- Hf3TiO8 (P-43m): DFT-PBEsol magnetic moment per atom 0.00 μB/atom
- CoPt3O6 (Cmmm): MS1 (remark: not the ground state) magnetic moment per atom 0.30 μB/atom
- UAsSe (P4/nmm): DFT-r2SCAN magnetic moment per atom 0.89 μB/atom [lab value: saturation moment per atom = 0.43 μB (4.2 K, spontaneous moment from easy-axis magnetisation)]
- Ba2AmZrO6 (P4/mmm): DFT-r2SCAN magnetic moment per atom 0.00 μB/atom
- Co3C2 (P4/mbm): DFT-r2SCAN magnetic moment per atom 0.98 μB/atom
- AgCrF6 (P-1): r²SCAN+U magnetic moment per atom 0.12 μB/atom
- MoAl5 (P6322): DFT-r2SCAN magnetic moment per atom 0.00 μB/atom
- Mg4HgAl2Te8 (I-4m2): HSEsol magnetic moment per atom 0.00 μB/atom
- cristobalite-like germanium(IV) selenide (I-42d): HSE06+D3 magnetic moment per atom 0.00 μB/atom
- Ca2Cu3O5 (Immm): DFT-r2SCAN magnetic moment per atom 0.00 μB/atom
- Mn2Pt5Co (P3m1): DFT-PBEsol magnetic moment per atom 1.20 μB/atom
- magnesium monosulfide (P42/mnm): DFT-r2SCAN magnetic moment per atom 0.00 μB/atom